r²SCAN gives A-site-ordered perovskite SrCu3Ru4O12 a closest Cu–O contact distance of 1.92 angstrom, a closest Ru–O contact distance of 2.00 angstrom and a closest Sr–O contact distance of 2.66 angstrom. r²SCAN predicts that Ag2GaAl4 intermetallic in R-3m has a width of the photon-energy range with hyperbolic dispersion of 0.00 eV and a mean imaginary part of the interband dielectric function from 800 to 2500 nm of 68. HSE06+BSE gives the rubidium cadmium yttrium bromide RbCdYBr6 in P312 a lowest direct exciton binding energy of 0.960 eV, an optical gap (lowest bright exciton) of 3.595 eV and a refractive index at λ = 589 nm from the Bethe–Salpeter equation of 1.952. r²SCAN gives LaMg4Cu2 intermetallic in P4_2/mnm a La 5d electron count per atom (filled states) of 2.8, a centroid of the occupied La 5d PDOS (EF = 0) of -1.71 eV, a La 4f electron count per atom (filled states) of 0.1, a centroid of the occupied La 4f PDOS (EF = 0) of -1.42 eV, a Cu 3d electron count per atom (filled states) of 9.8 and a centroid of the occupied Cu 3d PDOS (EF = 0) of -3.11 eV. PET-OMAD-S (machine-learned potential) predicts that Ge1 Rb2 Se4 Zn1 in I-42m has a lowest zone-centre optic mode frequency (negative when imaginary) of 53.57 cm-1. r²SCAN gives HfZnAl4 intermetallic in Cmmm a width of the photon-energy range with hyperbolic dispersion of 0.00 eV and a mean imaginary part of the interband dielectric function from 800 to 2500 nm of 45. r2SCAN+rVV10 predicts that C7H8O2S in P2_1/c has an electron m* (∥ b) of 5.3 m_e, a me* at 13° from the (100) plane normal of 7.0 m_e and a me* (13° from [001]) of 14 m_e. r2SCAN+rVV10 predicts that Am1 F1 I1 in P4/nmm has an electron affinity (EA) of a single layer of 2.29 eV, a monolayer thickness between outermost atomic centers of 6.03 angstrom, a strain ε of the layer when freed from the bulk of -1.5 %, an interlayer spacing in the crystal of 8.59 angstrom and a shortest interlayer contact distance d_min of 4.09 angstrom. rVV10 gives Ga4 S3 Te1 in P3m1 (remark: without LO-TO splitting) a highest Γ-point phonon frequency of 316 cm-1. r²SCAN predicts that IrGa intermetallic in C2/m has a formation energy from the elements of -0.38 eV/atom. In the lab, IrGa (Pm-3m) shows a formation enthalpy of -86.6 kJ/mol, or -0.4488 eV/atom (298 K, direct synthesis calorimetry). r²SCAN predicts that Li2LaCeS4 in P2/m has a distance to the convex hull of 52 meV atom⁻¹, a cohesive energy (E_coh) of 4.93 eV/atom and a crystallographic density Dx of 3.81 g cm⁻³. r²SCAN gives the rubidium potassium gold oxide RbK2AuO2 in Pnnm a distance to the convex hull of 3 meV atom⁻¹, a cohesive energy (E_coh) of 3.07 eV/atom, a crystallographic density Dx of 4.68 g cm⁻³ and an energy of formation including the spin-orbit interaction of -1.147 eV/atom. HSE06 predicts that the strontium copper plutonium nitride SrCuPu2N4 in Cmcm has a calculated band gap Eg of 0.00 eV. r²SCAN predicts that Ta6Mo5Pd intermetallic in Immm has a closest Ta–Mo contact distance of 2.75 angstrom and a closest Ta–Pd contact distance of 2.82 angstrom. r2SCAN+rVV10 and r2SCAN predicts that Ga1 In1 S1 Se3 Zn1 in P1 has a dimensionless Fröhlich coupling strength for electrons of 0.493, a polaron binding energy for electrons of 14 meV, an electron effective mass including polaronic renormalisation of 0.19 m_e, a Fröhlich polaron coupling constant for holes of 1.02, a hole-polaron binding energy Eb of 30 meV and an average longitudinal optical (LO) phonon energy of 29 meV. PET-OMAD-S (machine-learned potential) gives Au5AgGa in P4/mmm a lowest zone-centre optic mode frequency (negative when imaginary) of 54.54 cm-1. PBEsol+D3(BJ) gives a (10-10)-oriented surface of Ga3Bi intermetallic in P6_3/mmc (5.7-Å-thick slab) an electron work function of 4.29 eV. r²SCAN gives Ba1 Br1 F5 Pb2 in P4/nmm (T/K = 300) a phonon frequency below which 50% of the heat is carried of 36 cm-1 and a phonon frequency below which 90% of the heat is carried of 155 cm-1. LDA gives CdZn7O8 in P3m1 (+2% biaxial strain in the (11-20) plane) a calculated band gap Eg of 0.15 eV. HSE06 + spin-orbit coupling predicts that the InAs/GaAs1−xSbx (x = 0.875) heterojunction, (001) orientation, at the in-plane lattice constant of InAs has a conduction-band edge of GaAs0.125Sb0.875 above that of InAs of 0.730 eV, a valence-band edge of InAs above that of GaAs0.125Sb0.875 of -0.542 eV, a calculated band gap Eg of InAs of 0.300 eV and a calculated band gap Eg of GaAs0.125Sb0.875 of 0.487 eV. r2SCAN+rVV10 with HSE06 band edges gives I4/mcm BaTe2(112) on P4/mmm K2PtCl4(001), fit 2 a valence-band edge of BaTe2 above that of K2PtCl4 of 2.54 eV and a conduction-band edge of BaTe2 above that of K2PtCl4 of 0.549 eV. r²SCAN predicts that TlPaO3 in Pm-3m has a bulk modulus B of 147 GPa. r2SCAN+U predicts that Fe5 O24 P6 W1 in P1 has a C24 of -10.7 GPa, a C25 of -0.7 GPa, a C26 of -25.2 GPa, a C34 of -16.7 GPa, a C35 of -20.0 GPa and a C36 of -6.8 GPa. r²SCAN predicts that Y2ScZr in P4mm has a formation energy from the elements of 0.12 eV/atom. r2SCAN+D3(BJ) gives Mg2CdZnSe4 in Amm2 a me* of 0.17 m_e. r²SCAN predicts that Ti3Mn2Co intermetallic in P4/mmm has a mean Ti Bader volume of 10.0 Å^3, a mean Mn Bader volume of 16.4 Å^3 and a mean Co Bader volume of 16.6 Å^3. r²SCAN predicts that a (332)-oriented surface of vanadium boride V2B in I4/m has an electron work function of 4.45 eV. r²SCAN predicts that Fe6Pd intermetallic in P-3m1 has a formation energy from the elements of 0.09 eV/atom. r²SCAN gives AuSn2 intermetallic in R-3m a ρλ product along the least favorable axis of 13.1 ×10⁻¹⁶ Ω m². LAK gives Ta2WMoAs4 in Amm2 (remark: doubtful: it includes the strain energy of another functional's geometry) a formation energy from the elements of -0.25 eV/atom. r2SCAN+rVV10 with HSE06 band edges predicts that interstitial Se in Bi2Se2S in R3m (in the growth that favours it most) (remark: further charges may be stable) has a ΔEf(q = +4) with the Fermi energy at the VBM of -0.15 eV, a ΔEf(q = +3) with the Fermi energy at the VBM of 0.31 eV and a ΔEf(q = +2) with the Fermi energy at the VBM of 0.47 eV. r2SCAN with HSE06 band edges predicts that a Te vacancy (VTe) in Cu1 La1 S1 Te1 in P2_1/c (remark: further charges may be stable) has a ZPL for capture of a valence-band hole (initial charge state 0) of 0.66 eV, a lattice relaxation energy for hole capture by the 0 charge state of 0.36 eV, an average phonon energy ⟨ħω⟩ for hole trapping at a defect of charge 0 of 13 meV, a S (Huang–Rhys, lower bound) for h⁺ capture at q = 0 of 27.1 and a ΔEb (classical, nonradiative hole capture, q = 0) of 0.06 eV.